Simulation summary

- Li2Mn3O7 (P-1, No. 2): r2SCAN+U average partial charge on lithium by Bader partitioning 0.91 e, average partial charge on manganese by Bader partitioning 1.99 e, average partial charge on oxygen by Bader partitioning -1.11 e
- Ge3(PO4)F3 (P1), holes: r2SCAN + SOC S (900 K, doping 1e+18 cm⁻³) 782 μV K⁻¹, S (900 K, doping 1e+19 cm⁻³) 584 μV K⁻¹, S (900 K, doping 1e+20 cm⁻³) 386 μV K⁻¹, S (900 K, doping 1e+21 cm⁻³) 193 μV K⁻¹
- Ca3MoN4 (Pmn21, No. 31), temp. 300 K: r2SCAN phonon thermal conductivity (κph) 10 W/(m·K), κ_lat without phonon-isotope scattering 10 W/(m·K), lattice thermal conductivity at a grain size of 100 nm 6.3 W/(m·K), lattice component of thermal diffusivity 5.2 mm²/s, isochoric heat capacity per unit volume 1.94 MJ/(m³ K), heat-capacity-weighted relative anharmonic linewidth (% of phonon frequency) 1.6
- N (P42/mnm), at 4 GPa: HSE06+D3 calculated band gap 7.95 eV; vs measured: N2 (Pa-3): optical gap = 8.5 eV (film, 6 K, VUV absorption)
- Fm-3m Pt (110)/P21/c PrCuS2 (001) interface, lattice match 2: r2SCAN+rVV10 (remark: this method failed a lab check: work of separation) separation work 2.29 J m-2
- CuZn2(AsO4)2 (P-1): r2SCAN shifted to the HSE06 gap photon energy at which the direct absorption coefficient reaches 1 μm⁻¹ 4.10 eV, calculated offset of the absorption onset above the band gap 0.02 eV, photon energy at which the direct absorption coefficient reaches 10 μm⁻¹ 4.85 eV, 589 nm absorption coefficient due to k-conserving transitions 0.00 per μm, ideal solar conversion efficiency of a 0.5 micron thick PV cell without phonon-assisted absorption 0.0 %
- LaYAg4 (Cmmm, No. 65): r2SCAN calculated band gap 0.00 eV
- NpPtSb (F-43m, No. 216): r2SCAN net spin moment 0.00 Bohr magnetons per atom
- MgBeSe2 (Pna21, No. 33): r2SCAN calculated EP at the smallest direct gap 4.41 eV
- VPd6Au2 (C2/m, No. 12), shear strain of +4.5% between the [001] and [010] directions: HSE06 net spin moment 0.22 Bohr magnetons per atom
- C3H6NNaO4 (P21/c, No. 14): r2SCAN+rVV10 C44 8.5 GPa, C55 6.7 GPa, C66 18.9 GPa, C15 -1.1 GPa, C25 0.0 GPa, C35 -0.1 GPa
- Tl3In2Cl2Br3 (Cm, No. 8): PET-MAD-S 1.6 (machine-learned potential) bulk elastic modulus 19 GPa